Calculated properties

- As1 Ba1 Y1 in I4/mmm, #139: HSE06 density of states within about 0.2 eV of the Fermi level 0.787 states/eV per atom
- Fe1 Sb2 Se4 in R-3m, #166: r2SCAN+rVV10 theoretical least direct gap 0.56 eV
- Cl1 Sb1 Te1 in P63mc, #186: r2SCAN shifted to the HSE06 gap with spin–orbit coupling refractive index at long wavelengths 3.21, electronic permittivity 10.3, refractive index at 589 nm 4.02, birefringence at long wavelengths 0.411, birefringence at 589 nm 0.911, onset of direct absorption at 1 per μm 1.45 eV
- Rb1 Te5 Tl1 in Cm, #8: r2SCAN+rVV10 energy of formation -0.39 eV/atom
- Cu1 Er1 S2 in Pnma, #62, Cl incorporated on the S sublattice, Wyckoff position 4c at (0.3, 0.25, 0.26): r2SCAN with HSE06 band edges (remark: further charges may be stable; 4f levels left out) transition level above valence band (+1/-1) 2.59 eV, transition level below conduction band (+1/-1) 0.06 eV
- NbCu2Zn3 in P4/mmm: r²SCAN density of states within about 0.4 eV of the Fermi level 0.347 states/eV per atom
- Al in Cmcm, #63: CHGNet 0.3.0 (machine-learned potential) volume 17.8 Å³/atom; vs measured: Al (Fm-3m): volume 16.41 Å³/atom (diffraction)
- Cs2 S1 Se3 Sr1 Zn2 in Cm, #8: GGA-PBEsol transverse speed of sound in a polycrystal 1.806 km/s, elastic Debye temperature 193.1 K
- YCo4Ga in F-43m, -3% uniaxial strain along [001], other dimensions held: PET-OMat-S (machine-learned potential) lowest optical phonon at the zone centre (negative if imaginary) 113.1 cm⁻¹
- Pb2 Se8 Zr3 in C2/m, #12: r2SCAN+rVV10 energy above hull 63 meV/atom, cohesive energy 4.75 eV/atom, density 5.94 g/cm³, formation energy with spin-orbit coupling -1.195 eV/atom
- Ga1 In1 O6 Zn3 in R3m, #160: r2SCAN+D3(BJ) volume 11.6 Å³/atom
- Br1 Cl1 O1 Os1 in Imm2, #44: r2SCAN+rVV10 shifted to the HSE06 gap refractive index at 589 nm (along a) 2.57, refractive index at 589 nm (along b) 6.17, refractive index at 589 nm (along c) 2.33
- Bi1 Ir1 Mg2 O8 in Cmmm, #65, evaluated at temperature T = 600 K: r²SCAN frequency below which heat is carried in 100 nm grains (50%) 80 cm-1, frequency below which heat is carried in 100 nm grains (90%) 210 cm-1
- B4 Ca1 Ir6 Y1 in Pmmm, #47, Mössbauer hyperfine parameters of 193Ir: r²SCAN mean isomer shift against Ir metal -0.17 mm/s
- Ge/Si1−xGex (x = 0.5) interface, (001) orientation, at the in-plane lattice constant of Ge: HSE06 with spin–orbit coupling electron barrier from the first layer into the second -0.338 eV, hole barrier from the first layer into the second 0.290 eV, theoretical first layer's gap 0.716 eV, theoretical second layer's gap 0.668 eV
- ordered Mg0.8Cd0.2Te in P3m1, #156, Cu incorporated on the Cd sublattice: r2SCAN+rVV10, against HSE06's band edges defect's acceptor level, above the valence-band top 0.97 eV, defect's deepest level, from the nearer band edge 0.97 eV
- Ho3Ir3Ga8 in Immm: r²SCAN resistivity times mean free path along worst axis 34.7 ×10⁻¹⁶ Ω m²
- Se3 V2 in P-1, #2: r²SCAN elastic constant (C24) 2.8 GPa, elastic constant (C25) 2.4 GPa, elastic constant (C26) 0.4 GPa, elastic constant (C34) 2.6 GPa, elastic constant (C35) 0.2 GPa, elastic constant (C36) -3.1 GPa
- orthorhombic RuB2: r2SCAN with spin–orbit coupling (remark: The undoped crystal's own electrons and holes change the coefficient by 10 μV/K or more up to 10²¹ per cm³ at 300 K, up to 10²¹ at 600 K and up to 10²¹ at 900 K, and the second set's often at heavier doping and lower temperature too. Those values, of which some even have their sign reversed, hang on the overlap, and on giving electrons and holes the same relaxation time. r2SCAN can close a real gap. HSE06 gives these bands no gap) undoped Seebeck coefficient (c, 300 K) -8 μV/K, undoped Seebeck coefficient (c, 600 K) -17 μV/K, undoped Seebeck coefficient (c, 900 K) -26 μV/K
- O1 S1 Sn1 in P213, #198: SevenNet-0 (machine-learned potential) energy of formation -0.83 eV/atom
- ZnGaAsS in R3m: r²SCAN largest Pockels coefficient 2.25 pm/V, largest n3r 46.1 pm/V, largest n3r over the permittivity along the field 4.32 pm/V
- Cl1 Fr1 O2 Se1 in P21/m, #11: r2SCAN+rVV10 energy above hull 20 meV/atom, density 4.65 g/cm³, formation energy with spin-orbit coupling -1.337 eV/atom
- Mg14 Sn1 Zn1 in Amm2, #38: r²SCAN unscreened plasma energy of free electrons 5.56 eV, least unscreened plasma energy over polarisations 5.42 eV, lowest plasmon 11.36 eV, plasmonic quality −ε1/ε2 at 633 nm 2.4, sunlight absorbed by an opaque piece 12 %, daylight through a 10 nm film 20 %
- Ge1 Hf1 Mg2 O6 in R3, #146, ordered, space group R3, 100% unlike pairs: MACE-MPA-0 (machine-learned potential) energy relative to the R3 order with 46% unlike pairs 4.216 meV/atom
- Li3 Mn2 O5 in P-1, #2: r2SCAN+U distance to the next valence band of its spin 0.00 eV
- H8NC3Cl in P21/c: MACE-MPA-0 (machine-learned potential) volume 10.5 Å³/atom; vs measured: volume 9.42 Å³/atom (296 K, diffraction)
- VB2O4 in C2/c, (110) surface, ending in O over B: r2SCAN+U outer atoms move out from slab middle (O) -0.04 Å
- Li2B3O4F3 in P212121: r2SCAN shifted to the HSE06 gap onset of direct absorption at 1 per μm 9.28 eV, theoretical onset above band gap 0.80 eV, onset of direct absorption at 10 per μm 9.88 eV, direct absorption at 589 nm 0.00 per μm, efficiency of an ideal solar cell 0.5 μm thick by direct absorption 0.0 %
- film of perovskite CaSnO3 (010) on SrTiO3 (100): r2SCAN+rVV10 work of separation 2.99 J/m², shortest distance across 1.93 Å, interface dipole -1.87 eV
- gamma-InSe in R3m, #160, sheared by +2.25% between the [1-100] and [11-20] axes: rVV10 lowest optical phonon at the zone centre (negative if imaginary) 37.47 cm⁻¹
- film of Bi2GeTe4 (0001) on InP (111)B: r2SCAN+rVV10 work of separation 0.43 J/m², shortest distance across 3.16 Å
- Cu2 Mg1 Se4 Ti1 in I-42m, #121, electron transport: HSE06 with spin–orbit coupling Seebeck coefficient at 600 K (doping 1e+18 per cm³) -658 μV/K, Seebeck coefficient at 600 K (doping 1e+19 per cm³) -461 μV/K, Seebeck coefficient at 600 K (doping 1e+20 per cm³) -274 μV/K, Seebeck coefficient at 600 K (doping 1e+21 per cm³) -128 μV/K